| crystal | symmetry | system | functional | remark | result | measured |
|---|---|---|---|---|---|---|
| NdCuS2 | P2_1/c | point defect Va_S, 4e Wyckoff site, (x, y, z) = (0.41, 0.12, 0.72) | DFT-HSE06 | 4f levels left out | (2+/0) level relative to the valence band maximum 1.07 eV; (2+/0) level's depth below the conduction band minimum 1.00 eV; (0/1-) level relative to the valence band maximum 1.97 eV; (0/1-) level's depth below the conduction band minimum 0.09 eV | - |
| In2GaAlP4 | R3m | with the lattice vectors of In2GaAlAs4 | DFT-HSE06 | - | computed band gap 1.20 eV | unstrained Al0.25Ga0.25In0.5P (alloy, F-43m): band gap = 2.25 eV (disordered alloy, at direct-indirect crossover composition) |
| Mg3HgTe4 | P-43m | - | DFT-HSE06 | - | minimum optical phonon frequency ω_min at the Γ point (imaginary modes negative) 35.61 cm^-1 | - |
| Y3Rh2PdSn3 | P-62m | - | DFT-r2SCAN | - | σ_abs/V for a small spherical nanoparticle in water at λ = 400–700 nm 14 μm²/μm³; σ_abs/V for a small spherical nanoparticle in water at λ = 700–1350 nm 4.1 μm²/μm³ | - |
| CaYRh2Ga | Imm2 | - | DFT-r2SCAN | - | unscreened plasma frequency 4.11 eV; root-mean-square Fermi velocity 5.24 ×10⁵ m/s; interconnect figure of merit ρλ 16.2 ×10⁻¹⁶ Ω m²; min. plasma freq. 3.46 eV; maximum plasma energy ħω_p 5.17 eV; ρ × λ (best axis) 11.1 ×10⁻¹⁶ Ω m² | - |
| La5Sn2O12 | C2/m | 119Sn Mössbauer spectrum | DFT-r2SCAN | - | δ(Sn) relative to CaSnO3 or SnO2 0.19 mm/s; tin quadrupole splitting Δ -0.55 mm/s; V_zz(Sn) 6.11 ×10²¹ V/m²; Sn quadrupolar asymmetry parameter η_Q 0.69 | - |
| Bi3AsTe3S3 | R3m | - | r2SCAN+rVV10 | - | electron effective mass 0.29 m_0 | - |
| FeIrZn | Imm2 | - | DFT-r2SCAN | - | mean atoms-in-molecules (AIM) charge on Fe 0.63 e; mean atoms-in-molecules (AIM) charge on Ir -0.97 e; mean atoms-in-molecules (AIM) charge on Zn 0.34 e | - |
| cassiterite (SnO2) | - | point defect Va_O, defect formation energy minimized over growth conditions | r2SCAN with HSE06 band edges | - | E_f(q = +2, E_F = E_VBM) -2.84 eV | - |
| FeCrV4O12 | C2 | - | r2SCAN+U shifted to the HSE06 gap | - | zero-frequency electronic refractive index 2.21; clamped-ion dielectric permittivity ε(∞) 4.90; n at 589 nm 2.39; static electronic birefringence 0.081; refractive-index anisotropy at 589 nm 0.112; direct absorption edge (α = 1 μm⁻¹) 2.46 eV | - |
| V2Co2Pt | P4/mbm | - | DFT-r2SCAN | - | abs(m_spin) on Co (SOC) 0.69 μB | - |
| Ba2TeS4 | P2_1/m | - | r2SCAN+rVV10 | - | electron effective mass m_e* along the b direction 0.35 m_0; electron mass 19° off the [101] direction 1.2 m_0; electron mass 5° off the [10−1] direction 1.6 m_0 | - |
| Ce2PH2Cl | P-3m1 | - | DFT-r2SCAN | - | average volume of cerium atoms by Bader partitioning 20.0 Å^3; average volume of phosphorus atoms by Bader partitioning 27.1 Å^3; average volume of hydrogen atoms by Bader partitioning 8.4 Å^3; average volume of chlorine atoms by Bader partitioning 26.1 Å^3 | - |
| hexagonal YFeO3 | P6_3cm | - | r2SCAN+U | - | E_form -2.85 eV/atom | - |
| Pt2TiO6 | P4_2/mnm | temperature: 300 | Boltzmann equation in r2SCAN | - | lattice thermal conductivity (κ_xx + κ_yy + κ_zz)/3 at 300 K (r2SCAN, BTE) 27.56 W/mK; smallest principal value of the lattice thermal conductivity tensor at 300 K from the Boltzmann transport equation with r²SCAN 24.94 W/mK; κ_L,max/κ_L,min at 300 K (r2SCAN, BTE) 1.31; mean relative phonon linewidth at 300 K (BTE, r2SCAN) 0.82 %; proportion of κ_L due to wave-like phonon tunnelling at 300 K (Boltzmann equation, r2SCAN) 1.38 % | - |
| GePb3C3Sn | Cm | - | DFT-HSE06 | - | mean density of states in a window of roughly ±0.4 eV centred on E_F 0.044 states/eV per atom | - |
| V4Cr | R-3m | -2% uniaxial strain along [0001] | DFT (LDA) | - | mean density of states in a window of roughly ±0.2 eV centred on E_F 1.460 states/eV per atom | - |
| CdGe5Mo2O12 | P312 | - | r2SCAN+U | - | largest atom-resolved magnetic moment 1.67 μB; saturation magnetization 0.00 T; energy by which FM order is favored over the best competing order -423.9 meV per magnetic atom | - |
| TiTa5C3 | R3 | point defect Mo_Ta (site 2 of 3), 1 in every 20 substituted | DFT-PBEsol | - | ΔE_sub 0.56 eV | - |
| Zr2SOH2Br2 | Pm | [100]–[010] shear strain: +2.4% | DD-r2SCANH | - | computed band gap 3.63 eV | - |
| In (101) on a CoSi (110) substrate, lattice match 3 | - | - | r2SCAN+rVV10 | - | work of separation (WoS) 1.68 J m-2; shortest nearest-neighbor distance across the interface 2.60 Å; ΔΦ (film relative to the substrate) -1.14 eV | - |
| Li7Fe5O12 | C2 | - | r2SCAN+U | - | computed band gap 0.84 eV | - |
| GaPoBr | P2_1/c | point defect Ni_Ga | DFT-HSE06 | - | (1+/0) level relative to the valence band maximum 0.09 eV; (1+/0) level's depth below the conduction band minimum 2.11 eV; (0/1-) level relative to the valence band maximum 0.59 eV; (0/1-) level's depth below the conduction band minimum 1.60 eV | - |
| W2NI8 | P-1 | - | DFT-HSE06 | - | computed band gap 0.46 eV | - |
| HfTa4Fe5 | P4/mmm | - | DFT-r2SCAN | - | hafnium site moment -0.30 μB | - |
| Y2Pt2Ga | C2/c | - | DFT-r2SCAN | - | resistivity × MFP, worst axis 26.8 ×10⁻¹⁶ Ω m² | - |
| Mo2N (001) on a RuO2 (100) substrate | - | - | r2SCAN+rVV10 | - | work of separation (WoS) 3.56 J m-2; shortest nearest-neighbor distance across the interface 1.88 Å; ΔΦ (film relative to the substrate) -2.06 eV | - |
| C12H10CuN6S2 | C2/c | - | r2SCAN+rVV10 | - | energy above the convex hull 204 meV/atom; cohesion energy 4.99 eV/atom; ρ_calc 1.83 g/cc | - |
| BaMgSiS4 | P21/m | - | DFT-HSE06 | - | computed direct gap E_g^dir 3.60 eV; computed E_g (with SOC) 3.53 eV | - |
| ZnF2 | I-42d | - | a hybrid's calculation of manganese's light (HSE06 ΔSCF on r2SCAN+U's structure, scaled to measurement) | - | Mn²⁺ emission energy 2.35 eV | - |
| (170) HfS3 surface | Cmcm | S termination above S, Hf, S, S, S, S, Hf, S and Hf | r2SCAN+rVV10 | - | computed surface gap 1.23 eV | - |
| UOs2 | Fd-3m | - | PBEsol+SOC | doubtful | net spin moment 0.03 Bohr magnetons per atom | - |